At the r2SCAN+rVV10 level, Au (space group P4_132) shows a mean atomic volume of 17.8 Å³/atom. Experiment gives Au (Fm-3m) a volume of 16.88 Å³/atom (293 K, diffraction). According to r2SCAN+rVV10, Hg2K3PaSe6 (space group C2/m) has a mean atomic volume of 29.5 Å³/atom. At the r2SCAN level, Mo3Nb2Ta4W3 (space group I4/mmm) shows a mean atomic volume of 16.7 Å³/atom. At the r2SCAN+rVV10 level, BaSbSe2F (space group P4/nmm) shows a mean atomic volume of 25.8 Å³/atom. Experimentally, BaSbSe2F (P-1) has a volume of 26.88 Å³/atom (293 K, diffraction). According to r2SCAN, NaSrRhH6 (space group F-43m) has a mean atomic volume of 11.4 Å³/atom. At the r2SCAN+D3(BJ) level, N (space group C2/c) (at 6 GPa) shows a mean atomic volume of 13.2 Å³/atom. At the r2SCAN+rVV10 level, CsPbCl5 (space group Immm) shows a mean atomic volume of 31.1 Å³/atom. According to PET-OMAD-S (machine-learned potential), CSi5 (space group I-4m2) has a mean atomic volume of 16.3 Å³/atom. According to r2SCAN, GeNiTi (space group Pnma) has a mean atomic volume of 13.7 Å³/atom. At the r2SCAN level, NbRhGa (space group P63/mmc) shows a mean atomic volume of 15.1 Å³/atom. According to rVV10, RbVOBr3Cl (space group P1) has a mean atomic volume of 26.6 Å³/atom. At the PBEsol level, CaO3Sn (space group Imma) shows a mean atomic volume of 12.5 Å³/atom. Experimentally, CaO3Sn (Pm-3m) has a volume of 10.97 Å³/atom (diffraction). At the r2SCAN+U level, a statistically disordered mixed crystal of La0.25Y0.75CoO3 (space group Pnma) shows a mean atomic volume of 11.3 Å³/atom. At the rev-vdW-DF2 level, NbPtS4 (space group P2/m) shows a mean atomic volume of 19.5 Å³/atom. According to vdW-DF3-opt2, CdI2-type Te2Ti has a mean atomic volume of 26.3 Å³/atom. Experimentally, it has a volume of 26.76 Å³/atom (diffraction). At the r2SCAN level, BaCoIrP2 (space group I-4m2) shows a mean atomic volume of 18.8 Å³/atom.